Computed values

chalcopyrite MgSiP2 in I-42d by GLLB-SC => computed VBM–CBM gap 2.5 eV; vs measured: band gap 2.34 eV (chalcopyrite, UV-vis-NIR transmittance)